{"compound": "ilmenite-type ZnMnO3", "method": "SevenNet-l3i5 (machine-learned potential)", "remark": "without LO-TO splitting", "highest optical phonon frequency at Γ [1/cm]": 617}
{"compound": "SrS2", "space_group": "Immm, No. 71", "method": "DFT (LDA)", "remark": "without LO-TO splitting", "highest optical phonon frequency at Γ [1/cm]": 450, "lab value": "SrS2 (C2/c): highest zone-centre phonon = 474 cm⁻¹ (nanostructure, Raman)"}
{"compound": "chalcopyrite AgGaS2", "system": "+1.5% uniaxial strain along [001]", "method": "PET-MAD-S 1.6 (machine-learned potential)", "remark": "without LO-TO splitting", "highest optical phonon frequency at Γ [1/cm]": 343, "lab value": "unstrained AgGaS2 (I-42d): highest zone-centre phonon = 368.3 cm⁻¹ (E(TO) mode)"}
{"compound": "MgPd2PtO6", "space_group": "Cmmm, No. 65", "method": "DFT-r2SCAN", "remark": "without LO-TO splitting", "highest optical phonon frequency at Γ [1/cm]": 732}
{"compound": "MgSnTeO6", "space_group": "P321, No. 150", "method": "DFT-r2SCAN", "remark": "without LO-TO splitting", "highest optical phonon frequency at Γ [1/cm]": 792}
{"compound": "Ru2PtCu2Al3", "space_group": "Cmm2", "method": "DFT-PBEsol", "remark": "without LO-TO splitting", "highest optical phonon frequency at Γ [1/cm]": 425}
{"compound": "hexagonal Fe2P", "method": "DFT-r2SCAN", "remark": "without LO-TO splitting", "highest optical phonon frequency at Γ [1/cm]": 455}
{"compound": "MoWSe2Te2", "space_group": "P3m1, No. 156", "method": "r2SCAN+rVV10", "remark": "without LO-TO splitting", "highest optical phonon frequency at Γ [1/cm]": 324}